Q: What does optB88-vdW give for HfTiW4 (F-43m) (+4.5% shear strain between [001] and [110])?
A: The calculated bandgap is 0.00 eV.

Task: estimate the PBEsol, harmonic result for TmAu$_2$ (I4/mmm, #139).
Answer: highest phonon frequency calculated with PBEsol 151 1/cm, most negative imaginary-mode wavenumber calculated with the PBEsol functional (0 if none) 0 1/cm, PBEsol frequency of the lowest zone-center optical mode (imaginary given as negative) 85 1/cm, PBEsol gold phonon band center 81 1/cm, single-axis r.m.s. vibration amplitude of gold at 298 K calculated with the PBEsol functional 0.091 Å and single-axis r.m.s. vibration amplitude of gold at 0 K calculated with the PBEsol functional 0.0344 Å

Q: What does r2SCAN+rVV10 give for CoGaCrS4 (P3m1)?
A: The net magnetization is 0.00 Bohr magnetons per atom.

Q: What does DFT (PBEsol) give for ordered PtIn$_{1.5}$Al$_{0.5}$ (Cmmm, #65) (remark: without LO-TO splitting)?
A: The maximum zone-center phonon frequency (no LO-TO splitting) is 259 1/cm.

Q: What does DFT (r2SCAN) give for Hf2GeP (P63/mmc)?
A: The minimum plasma frequency over all directions is 2.84 eV, the free-carrier plasma frequency along the direction where it is highest is 4.28 eV, the root mean square Fermi velocity is 4.43 10⁵ m/s, the ρλ product is 15.2 10⁻¹⁶ Ω m², the best-axis ρλ product is 12.2 10⁻¹⁶ Ω m² and the resistivity–mean free path product along the least favorable axis is 29.5 10⁻¹⁶ Ω m².

Q: What does DFT (r2SCAN) give for LaCo$_5$H$_4$ (Cmmm, #65)?
A: The average volume per atom is 9.9 A^3/atom.

Task: estimate the PET-OMAD-S (machine-learned potential) result for zinc-blende Si$_{0.5}$Ge$_{0.5}$ (F$\bar{4}$3m, #216).
Answer: K$_0$ 77 GPa

Task: estimate the DFT (PBEsol) result for CaIrSb (F$\bar{4}$3m, #216).
Answer: shear modulus G 32 GPa and modulus of elasticity 87 GPa

Task: estimate the PBE+D3(BJ) result for an atomically thin sheet of matlockite-type BiOI (2 ML).
Answer: cleavage energy 0.32 J m⁻²

Q: What does r2SCAN+rVV10 give for alpha-CrO(OH) (R3m, #160)?
A: The DOS effective mass of electrons m$_{de}$ is 3.65 m₀, the lightest principal electron mass is 2.17 m₀, the maximum directional electron effective mass is 2.75 m₀, the splitting between the lowest and next conduction bands at the conduction band minimum is 0.08 eV, the hole density-of-states effective mass is 4.20 m₀ and the hole effective mass in the lightest direction is 2.55 m₀.

When unstrained PtSn2 (Fm-3m) is measured, the volume is 22.19 Å³/atom (diffraction).
Task: estimate the MACE-MPA-0 (machine-learned potential) result for fluorite-type PtSn$_2$ (uniaxially strained by -1.5% along [111]).
Answer: average volume per atom 23.5 A^3/atom

Q: What does DFT (r2SCAN) give for K2SiP2 (Ibam)?
A: The theoretical density is 2.06 g/cm³, the E$_{hull}$ (compound itself excluded from the hull) is -107 meV/atom and the cohesive energy E$_c$ is 3.24 eV per atom.